{"formula": "HfRhPdCu", "sg": "Pmmm", "xc": "r²SCAN", "⟨V_Bader⟩(Hf) [Å3]": 12.2, "⟨V_Bader⟩(Rh) [Å3]": 17.6, "⟨V_Bader⟩(Pd) [Å3]": 17.2, "⟨V_Bader⟩(Cu) [Å3]": 12.5}
{"formula": "La3ZnIn2", "sg": "#123", "xc": "PBEsol", "second-order elastic constant C33 [GPa]": 66.24, "second-order elastic constant C44 [GPa]": 39.64, "polarization-averaged intraband plasma energy [eV]": 3.329, "ωp (basal plane) [eV]": 3.144, "ħω_p,c [eV]": 3.669, "mean ρ0 × λ over crystal directions [10⁻¹⁶ Ω m²]": 20.99}
{"formula": "Ca5Au2N4", "sg": "P4/ncc", "xc": "r²SCAN", "mean atoms-in-molecules (AIM) charge on Ca [e]": 1.44, "mean atoms-in-molecules (AIM) charge on Au [e]": -0.26, "mean atoms-in-molecules (AIM) charge on N [e]": -1.67}
{"formula": "YHf4Ir5", "sg": "#123", "xc": "r²SCAN", "heat of formation [eV atom⁻¹]": -0.96}
{"formula": "ZrTaNb4", "sg": "#12", "xc": "r²SCAN", "volume per atom [A^3/atom]": 18.8}
{"formula": "AlMo2N5", "sg": "P63/mmc", "xc": "r²SCAN", "magnetic moment per atom [μB per atom]": 0.00}
{"formula": "RbTl2LaCl6", "sg": "#146", "xc": "r2SCAN+rVV10 shifted to the HSE06 gap", "photon energy at which the direct absorption coefficient reaches 1 μm⁻¹ [eV]": 5.45, "calculated excess of the optical onset over the energy gap [eV]": 0.20, "photon energy at which the direct absorption coefficient reaches 10 μm⁻¹ [eV]": 5.65, "direct absorption coefficient at 589 nm [per μm]": 0.00, "photovoltaic efficiency limit of a 0.5 μm film from direct optical transitions [%]": 0.0}
{"formula": "ZrTeO5", "sg": "#15", "xc": "r²SCAN", "band gap pressure coefficient [meV/GPa]": 49.4, "calculated hydrostatic deformation potential of the gap (dE_g/dlnV) [eV]": -9.99, "calculated rate of change of the minimum vertical gap with the natural logarithm of volume [eV]": -10.9, "hydrostatic bulk modulus [GPa]": 202}
{"formula": "SbOCl", "sg": "#88", "xc": "r2SCAN+rVV10", "volume per atom [A^3/atom]": 31.2, "experiment": "SbOCl (P21/c): volume = 22.66 Å³/atom (diffraction)"}
{"formula": "NaAg(CN)2", "sg": "C2/c", "xc": "r²SCAN", "frequency ω of the strongest infrared-active mode [cm^-1]": 2206, "IIR of the strongest band [km/mol]": 245, "total IR intensity [km/mol]": 653, "maximum polar-mode LO frequency ωLO [cm^-1]": 2215}
{"formula": "MnRh2Ir5", "sg": "#139", "case": "iridium-193 Mössbauer spectra", "xc": "r²SCAN", "site-averaged isomer shift δIS (rel. to Ir metal) [mm/s]": 0.44}
{"formula": "LaYIrGe2", "sg": "#12", "xc": "r²SCAN", "ε1 at 633 nm": 4.0, "imaginary permittivity ε″ at 633 nm": 16}
{"formula": "PbAs2O6", "sg": "#193", "xc": "r2SCAN+SOC", "spin splitting of the valence band [meV]": 0.00, "valence-band linear Rashba/Dresselhaus spin-splitting coefficient [eV Å]": 0.00, "magnitude of the conduction-band spin splitting [meV]": 0.00, "spin-splitting parameter α of the conduction band [eV Å]": 0.00}
{"formula": "Li4RaBi2", "sg": "#166", "xc": "r2SCAN+rVV10", "volume per atom [A^3/atom]": 26.8}
{"formula": "NbCu2", "sg": "P6/mmm", "case": "(11-20) surface, 10.6 Å film", "xc": "HSE12s+SOC", "WF [eV]": 4.61}
{"formula": "AcAuAsH", "sg": "P3m1", "xc": "r²SCAN", "Ac 6d PDOS per atom integrated over occupied states": 2.1, "Ac 5f PDOS per atom integrated over occupied states": 0.5, "mean energy of the filled actinium 5f states measured from the valence band edge [eV]": -3.33, "Au 5d PDOS per atom integrated over occupied states": 9.6, "mean energy of the filled gold 5d states measured from the valence band edge [eV]": -5.08, "As 4s PDOS per atom integrated over occupied states": 1.6}
{"formula": "Pb3S2Cl2", "sg": "#12", "xc": "optB86b-vdW", "heat of formation [eV atom⁻¹]": -0.84}
{"formula": "NaCaFeAmO6", "sg": "#216", "xc": "r2SCAN+U", "heat of formation [eV atom⁻¹]": -2.23}
{"formula": "In3AlS6", "sg": "Cm", "xc": "rVV10", "volume per atom [A^3/atom]": 23.3}
{"formula": "AlTa4Se8", "sg": "#216", "xc": "r²SCAN", "volume-normalized absorption cross section of a small nanosphere in water (400–700 nm) [μm²/μm³]": 7.9, "volume-normalized absorption cross section of a small nanosphere in water (700–1350 nm) [μm²/μm³]": 3.0}
{"formula": "Am2PoO2", "sg": "#139", "xc": "r²SCAN", "N(EF) with SOC [per eV per atom]": 1.01}
{"formula": "Na3AgS2", "sg": "#72", "xc": "r2SCAN shifted to the HSE06 gap", "na(589 nm)": 2.09, "index of refraction for b-polarized light (589 nm)": 2.08, "index of refraction for c-polarized light (589 nm)": 2.03}
{"formula": "ordered CdSe0.25S0.75", "sg": "#31", "xc": "r2SCAN+rVV10", "average vibrational frequency of the cadmium atoms [cm^-1]": 99, "average vibrational frequency of the selenium atoms [cm^-1]": 150, "average vibrational frequency of the sulfur atoms [cm^-1]": 249}
{"formula": "Na2UHf2Se6", "sg": "#12", "xc": "r2SCAN+rVV10", "heat of formation [eV atom⁻¹]": -1.51}